{"compound": "rock-salt SrPo", "method": "HSE06", "calculated least direct gap [eV]": 2.34, "calculated band gap with spin-orbit coupling [eV]": 1.42, "density [g/cm³]": 6.13, "energy above competing phases [meV/atom]": -354, "experimental value": "density 6.3 g/cm³ (halite type)"}
{"compound": "CaSn3Cl8", "space_group": "R-3m", "method": "HSE06", "calculated least direct gap [eV]": 3.80, "calculated band gap with spin-orbit coupling [eV]": 3.33, "calculated least direct gap with spin-orbit coupling [eV]": 3.75}
{"compound": "Ti2Ni2AlSb", "space_group": "I-42d", "method": "HSE06", "calculated least direct gap [eV]": 0.79, "calculated band gap with spin-orbit coupling [eV]": 0.79, "calculated least direct gap with spin-orbit coupling [eV]": 0.79}
{"compound": "CrTlBr2F", "space_group": "P4/mmm", "method": "HSE06", "calculated least direct gap [eV]": 2.71}
{"compound": "PuCu2Ba2Se5", "space_group": "C2/m", "method": "r2SCAN+rVV10", "calculated least direct gap [eV]": 0.29}
{"compound": "ordered AlAs0.5P0.5", "space_group": "I-42d", "method": "HSE06+D3", "calculated least direct gap [eV]": 2.09, "calculated band gap with spin-orbit coupling [eV]": 2.03, "density [g/cm³]": 3.17, "energy above competing phases [meV/atom]": 3}
{"compound": "ScYBr6", "space_group": "C2", "method": "HSE06", "calculated least direct gap [eV]": 4.32, "calculated band gap with spin-orbit coupling [eV]": 4.16, "calculated least direct gap with spin-orbit coupling [eV]": 4.27}
{"compound": "BaEuF5", "space_group": "C2/c", "method": "HSE06", "calculated least direct gap [eV]": 5.32}
{"compound": "HgO2", "space_group": "C2/m", "method": "HSE06", "calculated least direct gap [eV]": 2.79, "calculated band gap with spin-orbit coupling [eV]": 1.85, "calculated least direct gap with spin-orbit coupling [eV]": 2.79}
{"compound": "LiEuPSe4", "space_group": "Ama2", "method": "B3LYP", "calculated least direct gap [eV]": 2.22, "experimental value": "band gap 2.0 eV"}
{"compound": "OsTiScO6", "space_group": "P312", "method": "r2SCAN+U", "calculated least direct gap [eV]": 1.29}
{"compound": "PuBiSrO6", "space_group": "P-31c", "method": "HSE06", "calculated least direct gap [eV]": 2.87}
{"compound": "ordered BaTe0.5Se0.25S0.25", "space_group": "P2/m", "method": "r2SCAN+rVV10", "calculated least direct gap [eV]": 1.91, "calculated band gap with spin-orbit coupling [eV]": 1.68}
{"compound": "In2SiO5", "space_group": "C2/c", "method": "HSE06", "calculated least direct gap [eV]": 3.55, "calculated band gap with spin-orbit coupling [eV]": 3.52, "density [g/cm³]": 5.62, "energy above competing phases [meV/atom]": 16}
{"compound": "C14H17FN2O2S", "space_group": "P21", "method": "HSE06", "calculated least direct gap [eV]": 4.32, "calculated band gap with spin-orbit coupling [eV]": 4.25}
{"compound": "KBaOF", "space_group": "R3m", "method": "HSE06", "calculated least direct gap [eV]": 5.27, "calculated band gap with spin-orbit coupling [eV]": 4.65}
{"compound": "ordered In0.25Ga0.75Sb0.75As0.25", "space_group": "P6_3mc", "method": "HSE06", "calculated least direct gap [eV]": 0.33, "calculated band gap with spin-orbit coupling [eV]": 0.09}
{"compound": "YCd4O10B3", "space_group": "Cm", "method": "HSE06", "calculated least direct gap [eV]": 3.90, "calculated band gap with spin-orbit coupling [eV]": 3.75}
{"compound": "In2Rb3Sb3", "space_group": "Cmcm", "method": "r2SCAN+rVV10", "calculated least direct gap [eV]": 0.23}
{"compound": "Na6CdI8", "space_group": "Fm-3m", "method": "HSE06", "calculated least direct gap [eV]": 3.50, "calculated band gap with spin-orbit coupling [eV]": 3.22, "calculated least direct gap with spin-orbit coupling [eV]": 3.22}
{"compound": "Rh2GaBa5O11", "space_group": "Pnma", "method": "r²SCAN", "calculated least direct gap [eV]": 0.17}
{"compound": "Zn4B6O12Se", "space_group": "I-43m", "method": "HSE06", "calculated least direct gap [eV]": 6.20, "calculated band gap with spin-orbit coupling [eV]": 6.14, "experimental value": "band gap 4.42 eV (optical)"}
{"compound": "SnNa2K3P3", "space_group": "Cmce", "method": "HSE06", "calculated least direct gap [eV]": 1.84, "calculated band gap with spin-orbit coupling [eV]": 1.83, "calculated least direct gap with spin-orbit coupling [eV]": 1.84}
{"compound": "ZnBaO2", "space_group": "P3_121", "method": "GW (G0W0@r2SCAN)", "calculated least direct gap [eV]": 4.40, "quasiparticle weight at valence top": 0.76, "quasiparticle weight at conduction bottom": 0.83, "calculated band gap with spin-orbit coupling [eV]": 4.37, "calculated least direct gap with spin-orbit coupling [eV]": 4.40}